First-principles data

- olshanskyite (Ca₂[B₃O₃(OH)₆](OH)·3H₂O): r²SCAN shifted to the HSE06 gap refractive index at long wavelengths 1.56, electronic permittivity 2.44, refractive index at 589 nm 1.57, birefringence at long wavelengths 0.017, birefringence at 589 nm 0.018, Abbe number 85
- Sr6(BP4O16)(PO4) (I-4c2): DFT (r2SCAN) hole mass (in the ab plane) 24 m_e
- ZnSc2S4 (Fd-3m), Zn on S's site: r²SCAN with HSE06 band edges transition level above valence band (+2/+1) 1.50 eV, transition level below conduction band (+2/+1) 0.07 eV, transition level above valence band (+1/0) 1.55 eV, transition level below conduction band (+1/0) 0.02 eV
- Al₂PdSc₃ (P4/mmm, No. 123): DFT (r2SCAN) bulk modulus 92 GPa
- AsNbO₁₃Pb₄Sn₂ (C2, No. 5): r²SCANh calculated least direct gap 2.59 eV, density 8.39 g/cm³, energy above competing phases 36 meV/atom
- lithium gallium sulfide (I4̄2d, No. 122): PET-MAD-S 1.6+D3(BJ) (machine-learned potential) shear modulus (Hill average) 23.96 GPa, Young's modulus (Hill average) 61.77 GPa, elastic constant C11 68.97 GPa, elastic constant C12 32.58 GPa, elastic constant C13 42.09 GPa, elastic constant C33 68.23 GPa
- In3Al3NP5 (P3m1), at 3 GPa: PET-OMat-S (machine-learned potential) (remark: without LO-TO splitting) highest zone-center phonon 515 cm-1
- L12 Fe3Pt (Pm-3m): hybrid DFT (HSE06) (remark: doubtful: the run may have ended in a false, metastable or unconverged electronic or spin state) density of states within about 0.2 eV of the Fermi level 0.731 states/eV per atom, spin polarisation near the Fermi level -78.13 %
- F₄GeMg (C2, No. 5): r²SCAN+rVV10 and r²SCAN strongest Raman line 61 cm-1, strongest Raman line percent of area 21, strongest Raman line efficiency 49 ×10⁻⁹ per cm per sr, total Raman efficiency 230 ×10⁻⁹ per cm per sr, mean electronic permittivity 2.41
- Br₃GaNa (P2₁/m, No. 11): r²SCAN+rVV10 electrons per atom (filled shells, Ga 4s) 1.1, band centre from the valence band top (filled shells, Ga 4s) -5.85 eV, electrons per atom (filled shells, Ga 4p) 1.7, electrons per atom (filled shells, Br 4p) 5.4, band centre from the valence band top (filled shells, Br 4p) -1.72 eV
- CoCrFr₂S₄ (Fddd, No. 70): r²SCAN+rVV10 field gradient Vzz (Cr) 1.94 ×10²¹ V/m², field gradient's asymmetry (Cr) 0.78, quadrupole coupling size (Cr) 7.03 MHz, highest NQR line (Cr) 3.86 MHz, field gradient Vzz (S) -4.30 ×10²¹ V/m², field gradient's asymmetry (S) 0.26
- Cs2ZrO3 (Cmcm): r²SCAN+rVV10 density 5.27 g/cm³, energy above competing phases -82 meV/atom, cohesive energy 5.41 eV/atom [experimental value: density = 5.2 g/cm³ (orthorhombic, theoretical (X-ray) density)]
- Co₇V (P6̄m2, No. 187): DFT (r2SCAN) shear modulus 84 GPa
- Ga₄HgP₄Se (R3m, No. 160), electron transport: HSE06+SOC highest power factor over relaxation time (300 K) 16 ×10¹⁰ W/(m K² s), highest power factor over relaxation time (600 K) 53 ×10¹⁰ W/(m K² s), highest power factor over relaxation time (900 K) 96 ×10¹⁰ W/(m K² s)
- hafnium dioxide, gold diffusing interstitially, polar orthorhombic, q=-1: RPA+ on r²SCAN's orbitals (remark: In r2SCAN a form with the displaced host atom further from the guest, or the host further rearranged, lies up to 0.1 eV below the lowest compact form; this method missed its lab check) migration barrier (along [0 0 1]) 1.36 eV
- AgGa₃Sc₄ (P4/mmm, No. 123): DFT (r2SCAN) electron phonon coupling lambda 0.30, three lowest branches share of lambda 44 %, superconducting temperature 0.00 K, superconducting temperature anisotropic 0.00 K, Sommerfeld coefficient with phonon enhancement 15 mJ/(K² mol of formula units), states of both spins at Fermi level 0.62 per eV per atom
- pyrochlore-type In₂O₇Pd₂: hybrid DFT (HSE06) calculated band gap 3.33 eV
- Br₄HoRb (C2/c, No. 15): r²SCAN+rVV10 (remark: 4f levels left out) energy above hull 56 meV/atom, density 3.61 g/cm³
- FeNi₈ (I4/mmm, No. 139): DFT (r2SCAN) shear modulus 108 GPa, Young's modulus 279 GPa, Poisson ratio 0.29, density 9.13 g/cm³, hydrostatic bulk modulus 219 GPa, universal anisotropy index 0.89
- cubic cuprous nitride, +2.4% biaxial strain parallel to (110), zero out-of-plane strain: hybrid DFT (HSE06) calculated smallest direct gap 1.824 eV, energy relative to the unstrained cell 12.10 meV/atom, mean in-plane stress, positive in tension 5.485 GPa [experimental value: Cu3N (cubic anti-ReO3, Pm-3m): smallest direct gap = 1.68 eV (film, 300 K, FTIR transmission and reflection)]
- Na3Ni2GaO6 (C2/m): r²SCAN+U distance to the next valence band of its spin 0.11 eV
- Bi₃Sb₂Sc₆Te (C2/m, No. 12): r²SCAN+rVV10 electrons per atom (filled shells, Sb 5s) 1.6, band centre from the Fermi level (filled shells, Sb 5s) -9.81 eV, electrons per atom (filled shells, Sb 5p) 4.1, band centre from the Fermi level (filled shells, Sb 5p) -2.93 eV, electrons per atom (filled shells, Te 5s) 1.7, band centre from the Fermi level (filled shells, Te 5s) -12.65 eV
- LuN₄Zr₃ (Cmmm, No. 65): DFT (PBEsol) lowest optical phonon at the zone centre (negative if imaginary) 141.0 cm⁻¹, electron-phonon coupling constant λ 0.567, electrons' mean free path at 300 K 6.778 nm
- Ag₄Au₅Mn (P4/mmm, No. 123): DFT (r2SCAN) field gradient Vzz (Mn) 0.43 ×10²¹ V/m², field gradient's asymmetry (Mn) 0.00, quadrupole coupling size (Mn) 3.44 MHz, highest NQR line (Mn) 1.03 MHz
- CuW₅ (Cmmm, No. 65): DFT (PBEsol) bulk modulus 286 GPa
- K2Cu5(OH)4Cl8·2H2O (Pc): DFT (r2SCAN) energy above hull 0.0 meV/atom, cohesive energy 3.41 eV/atom, density 2.92 g/cm³
- LuTe3 (Cmcm), (010) surface, ending in 2 Te over Lu: r²SCAN+rVV10 outer atoms move out from slab middle (Te) 0.01 Å
- non-crystalline silicon calcium boron oxide (Si₀.₆₄Ca₀.₂₈B₀.₀₈O₁.₆₈): r²SCAN+rVV10 (remark: a learned potential made the glass) density 2.534 g/cm³, Young's modulus 62.613 GPa, mean coordination of the cations 4.458, mean bond length 1.888 Å, formation energy -3.056 eV/atom
- BaCaMgSn₂ (I4̄m2, No. 119): DFT (r2SCAN) mean Bader charge (Ba) 1.27 e, mean Bader charge (Ca) 1.30 e, mean Bader charge (Mg) 1.28 e, mean Bader charge (Sn) -1.93 e
- MoSSe₃W (P3m1, No. 156): r²SCAN+rVV10 mean Bader charge (W) 1.32 e, mean Bader charge (Mo) 1.05 e, mean Bader charge (Se) -0.54 e, mean Bader charge (S) -0.75 e
- ClFeHO (P2₁/c, No. 14): r²SCAN+U+rVV10 nearest neighbours (O–H) 0.97 Å, nearest neighbours (Fe–O) 2.04 Å, nearest neighbours (H–Cl) 2.22 Å
- CoGe₂Pt₂Ti (P6̄m2, No. 187): DFT (r2SCAN) (remark: doubtful) lowest optical phonon at the zone centre (negative if imaginary) -520.8 cm⁻¹